DFT results

r²SCAN predicts that the Sc-Rh-Ag compound Sc4RhAg3 (P4/mmm) has a V/N of 19.0 Å^3/atom.
r²SCAN gives KCo5S8 (C2/m) a V/N of 16.1 Å^3/atom.
r²SCAN gives NaTl(BH4)2 (R-3m) a V/N of 10.8 Å^3/atom.
r²SCAN predicts that lanthanum chromium tin carbide (La21Cr8Sn7C12) (R3m) has a V/N of 24.1 Å^3/atom.
SevenNet-l3i5 (machine-learned potential) gives Y6AsBi3Sb2 (C2) a V/N of 30.1 Å^3/atom.
MACE-MPA-0 (machine-learned potential) predicts that cesium mercury tin sulfide (Cs2Hg3Sn2S8) (P-1) has a V/N of 33.6 Å^3/atom.
GGA-PBEsol predicts that Y2Ir6B (Fm-3m) (-1% biaxial strain in the (001) plane) has a V/N of 14.9 Å^3/atom.
r²SCAN predicts that MnFe3Al (P21/c) has a V/N of 12.6 Å^3/atom.
r2SCAN+rVV10 predicts that zinc tin bismuth arsenide (ZnSnBiAs) (R3m) has a V/N of 29.6 Å^3/atom.
PET-OMat-S (machine-learned potential) gives the Ta-W-Ru-In compound TaWRu4In2 (R-3m) ((2,2) superlattice) a V/N of 16.0 Å^3/atom.
PET-OMAD-S (machine-learned potential) gives Sr3BeN2O (P4/mmm) a V/N of 16.8 Å^3/atom.
r²SCAN gives Li2BiSbSe4 (P2/m) a V/N of 23.8 Å^3/atom.
r2SCAN+rVV10 gives Laves phase KBi2 a V/N of 35.3 Å^3/atom.
TM gives MgYRhCu (F-43m) a V/N of 17.7 Å^3/atom.
PET-OMat-S (machine-learned potential) gives K2BrCl (P4/mmm) ((3,3) superlattice) a V/N of 35.2 Å^3/atom.
N12 gives the Nb-Ir-Pd compound Nb2IrPd (P4/mmm) a V/N of 15.8 Å^3/atom.
DFT-LDA predicts that MgSc2Fe (P4/mmm) (+2% biaxial strain in the (001) plane) has a V/N of 18.5 Å^3/atom.
r²SCAN gives the Ba-Pt-Au-Al compound Ba2PtAuAl4 (Amm2) a V/N of 24.9 Å^3/atom.
r²SCAN gives Ba2VSi2O8 (P4bm) a V/N of 14.5 Å^3/atom. When it is measured, the volume is 14.53 Å³/atom (diffraction).
r2SCAN+rVV10 predicts that C12H8FeMoN2O4 (P2_1/m) has a V/N of 10.2 Å^3/atom.
vdW-DF3-opt1 gives NbF4 (I4/mmm) (+2% biaxial strain in the (001) plane) a V/N of 13.5 Å^3/atom.
mBEEF predicts that sodium lithium telluride (NaLiTe) (P4/nmm) has a V/N of 24.1 Å^3/atom. As measured, NaLiTe (Pnma) has a volume of 25.07 Å³/atom (diffraction).
GGA-PBEsol predicts that Tl2AsBi (I-42d) (+2.4% biaxial strain in the (110) plane) has a V/N of 35.9 Å^3/atom.
r2SCAN50 gives YCuOS (R-3m) a V/N of 15.4 Å^3/atom.